{"compound": "HfZrO₄", "space_group": "P1̄", "system": "Hfᵢ", "method": "HSE", "remark": "further charges may be stable", "E(+/0) - E_VBM [eV]": 4.64, "E_CBM - E(+/0) [eV]": 0.79}
{"compound": "w-AlN", "system": "Zn_Al-Mg_Al pair", "method": "HSE", "remark": "shallow levels aren't counted", "most positive stable charge state [e]": 1, "most negative thermodynamically stable charge state [e]": -2}
{"compound": "SrSAt", "space_group": "C2/m", "method": "r2SCAN+rVV10", "energy above the convex hull [meV/atom]": 27, "density ρ [g/cm^3]": 4.96, "formation energy with SOC [eV atom⁻¹]": -1.571}
{"compound": "CsCuO", "space_group": "Cmcm", "method": "GGA-PBEsol", "cell volume per atom [Å3/atom]": 25.4, "experiment": "volume = 25.60 Å³/atom (diffraction)"}
{"compound": "LiPb₂SbTe₄", "space_group": "P2/m", "method": "r2SCAN+rVV10", "cell volume per atom [Å3/atom]": 30.9}
{"compound": "AgAu₂Bi", "space_group": "P4/mmm", "method": "r²SCAN", "average net Bader charge per Ag atom [e]": 0.22, "average net Bader charge per Au atom [e]": -0.40, "average net Bader charge per Bi atom [e]": 0.58}
{"compound": "Ba₂La₄FeCo", "space_group": "R3m", "system": "periodic 1/1 multilayer", "method": "r²SCAN", "electronic DOS in a window of about ±0.4 eV centered on the Fermi energy [states/eV per atom]": 1.103}
{"compound": "Ti₅Rh₄Pd", "space_group": "Pmmm", "method": "r²SCAN", "computed band gap E_g [eV]": 0.00}
{"compound": "SrCuGa", "space_group": "P6₃/mmc", "method": "HSE", "computed band gap E_g [eV]": 0.00}
{"compound": "Y₂Au₄AlSi₃", "space_group": "P4̄m2", "method": "r²SCAN", "E_f [eV atom⁻¹]": -0.66}
{"compound": "Pd₂Pt₄Ge₃", "space_group": "Amm2", "system": "+1% strain applied along the [010] axis", "method": "LDA", "electronic DOS in a window of about ±0.2 eV centered on the Fermi energy [states/eV per atom]": 0.238}
{"compound": "ZnBeS2", "space_group": "P-4m2", "method": "r²SCAN", "conduction-band effective mass parallel to the ab plane [m₀]": 0.58, "electron effective mass along the c axis [m₀]": 0.33}
{"compound": "CaAgGe", "space_group": "Pnma", "method": "r²SCAN", "average net Bader charge per Ca atom [e]": 1.39, "average net Bader charge per Ag atom [e]": -0.59, "average net Bader charge per Ge atom [e]": -0.80}
{"compound": "AgPO₃", "space_group": "P2₁/c", "system": "Sr_Ag", "method": "r2SCAN with HSE06 band edges", "E(+/-) - E_VBM [eV]": 2.95, "E_CBM - E(+/-) [eV]": 0.88}
{"compound": "Ni2GaS3", "space_group": "Cc", "method": "r²SCAN", "cell volume per atom [Å3/atom]": 17.7}
{"compound": "La₂(CN₂)₃", "space_group": "C2/m", "method": "G0W0 with spin-orbit coupling", "computed band gap E_g [eV]": 4.57}
{"compound": "sapphire (Al₂O₃)", "system": "Cuᵢ-C_O pair", "method": "HSE", "remark": "C_O–Cu_i(+8) may not be converged; a level of C_O–Cu_i may be missing; shallow levels aren't counted", "most positive stable charge state [e]": 8}
{"compound": "SrGe₃S₄", "space_group": "Pm", "system": "for T = 300 K", "method": "r²SCAN", "median v_g (heat carriers, highest-κ direction) [km s⁻¹]": 1.5, "median lifetime of the phonons responsible for heat conduction along the easiest heat-flow direction [ps]": 3.9}
{"compound": "Ba₂YAsO₆", "space_group": "Fm3̄m", "system": "in the Ba₂ScAsO₆ lattice", "method": "evGW0@r2SCAN", "computed minimum direct energy gap [eV]": 6.486}
{"compound": "TlNpO₂(CO₃)", "space_group": "P6₃/mmc", "method": "r2SCAN+U", "magnetic moment per atom [Bohr magnetons per atom]": 0.00}
{"compound": "Ca2RhAg3", "space_group": "R-3m", "method": "r²SCAN", "ω_p [eV]": 4.47, "Fermi-surface rms average of v_F [×10⁵ m/s]": 6.47, "ρ_0λ product [×10⁻¹⁶ Ω m²]": 16.6, "lowest plasma frequency ω_p [eV]": 4.39, "maximum plasma frequency [eV]": 4.51, "ρ × λ (best axis) [×10⁻¹⁶ Ω m²]": 16.6}
{"compound": "(101̄7)-oriented CaY₄ReIr₂AlH₂₄ surface", "space_group": "R3m", "method": "r²SCAN", "remark": "may be polar", "surface energy γ [J m-2]": 0.84}
{"compound": "Mn₄FeRu₃Ni₄Ga₄", "space_group": "P4̄3m", "system": "+1.5% strain applied along the [111] axis", "method": "r2SCAN+rVV10", "electronic DOS in a window of about ±0.4 eV centered on the Fermi energy [states/eV per atom]": 0.524, "spin polarization near the Fermi level [%]": 60.80, "largest local magnetic moment (spin contribution) [μB]": 3.448}
{"compound": "Tb3InSe6", "space_group": "Pnnm", "method": "HSE", "remark": "4f levels left out", "computed minimum direct band gap [eV]": 1.37, "computed energy gap including spin-orbit interaction [eV]": 1.31}
{"compound": "Ti8Ga2C3N3", "space_group": "P-3m1", "method": "r²SCAN", "ρλ product along the least favorable axis [×10⁻¹⁶ Ω m²]": 52.6}
{"compound": "Sr₄SnSe₅", "space_group": "I4", "method": "r2SCAN+rVV10", "electron effective mass m_n* (density of states) [m₀]": 1.2, "conduction band effective density of states N_c at room temperature [per cm³]": 3.4e+19, "energy separation to the next conduction band [eV]": 0.46, "valence-band hole effective mass [m₀]": 0.57, "hole DOS effective mass [m₀]": 3.4, "VB effective density of states at room temperature [per cm³]": 1.5e+20}
{"compound": "BeSiSb₂", "space_group": "I4̄2d", "method": "r2SCAN+rVV10", "remark": "with spin-orbit coupling", "energy relative to competing phases [meV/atom]": 41}
{"compound": "Y4As2PSe", "space_group": "P2/m", "method": "r²SCAN", "average net Bader charge per Y atom [e]": 1.81, "average net Bader charge per As atom [e]": -1.89, "average net Bader charge per P atom [e]": -1.96, "average net Bader charge per Se atom [e]": -1.51}
{"compound": "(112̄0)-oriented CsYSnCl₆ surface", "space_group": "P312", "system": "10.8 Å thick layer", "method": "MGGAC", "E_vac − E_CBM [eV]": 2.48}
{"compound": "Y7In2Se3", "space_group": "C2/m", "system": "+3% biaxial strain in the (001) plane, other dimensions held", "method": "r²SCAN", "mean NN distance [Å]": 2.966, "minimum first-shell distance around Se [Å]": 2.836, "distance from selenium to the furthest atom in its first coordination sphere [Å]": 2.965}
{"compound": "Cu4GaTe5", "space_group": "R3m", "method": "r2SCAN+rVV10", "E_f [eV atom⁻¹]": -0.12}
{"compound": "BaIrGa₃", "space_group": "Imma", "system": "Ir-193 Mossbauer data", "method": "r²SCAN", "isomer shift at Ir nuclei with respect to a metallic Ir absorber [mm/s]": -0.04}